We ran Boltzmann equation in the hybrid HSE06 on Mg13Se7S6 (space group No. 166) and found that its mean relative phonon linewidth at 300 K (HSE06) is 2.6 % and its κ_l,avg (HSE06, T = 300 K) is 4.14 W m-1 K-1.

When AuNiV4C2 (space group No. 187) is calculated with r²SCAN, the reflectance at 450 nm is 57 %, the reflectance at 550 nm is 63 %, the reflectance at 633 nm is 60 % and the reflectance at 650 nm is 60 %.

We ran r²SCAN on Au4AgLa5 (space group No. 123) and found that its real part of the dielectric constant at a wavelength of 633 nm is -4.5 and its imaginary part of the dielectric constant at a wavelength of 633 nm is 18.

We ran PET-OMat-S (machine-learned potential) on Ni5SiAs (space group No. 123) (-0.5% [001] uniaxial strain) and found that its mean atomic volume is 12 Å³/atom.

When CrTiP (space group No. 189) is calculated with r²SCAN, the α_a (300 K) is 5.8 ×10⁻⁶ K⁻¹, the thermal expansion coefficient along the b axis at 300 K is 5.8 ×10⁻⁶ K⁻¹ and the c-axis CTE at 300 K is 21.0 ×10⁻⁶ K⁻¹.

When the point defect Tb_Zr in orthorhombic Zr2WO12P2 is calculated with r2SCAN with HSE06 band edges (remark: further charges may be stable), the E_ZPL (electron capture, initial charge 0) is 3.65 eV, the relaxation energy for electron capture in charge state 0 is 1.48 eV, the average phonon energy for electron capture in charge state 0 is 81 meV, the classical activation energy for non-radiative electron capture by a centre of charge 0 is 0.80 eV, the emission peak energy for radiative electron capture in charge state 0 is 2.18 eV and the PL FWHM (300 K, electron capture, initial charge 0) is 0.85 eV.

We ran r²SCAN on Nb5Si3 (space group I4/mcm) and found that its density ρ is 7.07 g/cc, its formation energy with respect to competing phases is -61 meV per atom, its cohesive energy is 6.51 eV/atom and its N(E_F) is 0.37 per eV per atom. Experiment gives Nb5Si3 (I4/mcm) a density of 7.2 g/cm³ (α).

We ran r2SCAN+U on Fe2Sr3O5Cl2 (space group No. 139) and found that its mean atomic volume is 16 Å³/atom. As measured, Fe2Sr3O5Cl2 (I4/mmm) has a volume of 15.31 Å³/atom (diffraction).

We ran BEEF-vdW on Sn3Se2 (space group No. 139) and found that its density of electronic states g(E) within roughly 0.2 eV on either side of the Fermi level is 0.324 states/eV per atom.

When HgSe (space group P63/mmc) is calculated with PBEsol (remark: doubtful), the imaginary refractive index (589 nm) is 1.134.

We ran r2SCAN+U+rVV10 on WTlCsCl6 (space group No. 149) and found that its largest on-site spin moment (sphere-integrated) is 1.27 Bohr magnetons.

When the point defect B_N (next to 3 Hf and 3 Zr) in NbZrHfN2 (space group No. 160) (12.5% B doping) is calculated with r²SCAN, the density of electronic states g(E) within roughly 0.4 eV on either side of the Fermi level is 0.340 states/eV per atom.

We ran HSE03 on Al2AuPdTa2 (space group No. 12) and found that its lowest optical phonon frequency at Γ (imaginary shown as negative) is 56.46 1/cm.

We ran BEEF-vdW on MoPtNi2 (space group I-4m2) and found that its mean atomic volume is 13 Å³/atom.

We ran r²SCAN on Ga2Ag3Mg (space group No. 65) and found that its resistivity–mean free path product along the worst axis is 11.0 ×10⁻¹⁶ Ω m².

We ran r2SCAN+rVV10 shifted to the HSE06 gap on C22H18Br4O4 (space group No. 12) and found that its calculated onset–gap separation (E_onset − E_gap) is 0.00 eV and its absorption threshold for vertical transitions at α = 10 μm⁻¹ is 0.73 eV.

We ran r²SCAN on Nb3Ru (space group Fm-3m) and found that its reflectance at 450 nm is 62 %, its reflectance at 550 nm is 64 %, its reflectance at 633 nm is 67 % and its reflectance at 650 nm is 67 %.

We ran r2SCAN shifted to the HSE06 gap on TiLa2S5 (space group No. 62) and found that its calculated onset–gap separation (E_onset − E_gap) is 0.14 eV, its absorption threshold for vertical transitions at α = 10 μm⁻¹ is 2.30 eV, its linear absorption coefficient (direct transitions, 589 nm) is 5.6 per μm and its photovoltaic efficiency limit of a 0.5 μm film from direct optical transitions is 26.0 %.

When Zr4CuAu3AlGa3 (space group R3m) is calculated with MACE-MPA-0 (machine-learned potential), the mean atomic volume is 20 Å³/atom.

When the (010) surface of Sc3GaAlN5 (space group Imm2) (6.6 Å film) is calculated with PBEsol, the surface energy σ is 1.2 J/m^2.

When the point defect In_Co in full-Heusler AlFeCo2 (1/16 substitution) is calculated with vdW-DF2, the spin polarization near E_F is -44.02 %, the net spin magnetisation per cell is 38.38 Bohr magnetons and the maximum site-projected spin moment is 2.653 Bohr magnetons.

When Cu2MgSiO4 (space group C2/m) is calculated with BEEF-vdW, the CBM effective mass is 0.52 m_e.

When NpPt3Rb2S6 (space group No. 69) is calculated with r2SCAN+rVV10, the energy above the ground-state hull is 0.0 meV per atom, the cohesive energy is 4.76 eV/atom, the density ρ is 6.73 g/cc and the formation energy with SOC is -1.129 eV/atom.

We ran r²SCAN on Al6Zn5Ag (space group No. 65) and found that its elastic modulus c44 is 15.0 GPa, its elastic modulus c55 is 15.1 GPa and its elastic modulus c66 is 19.0 GPa.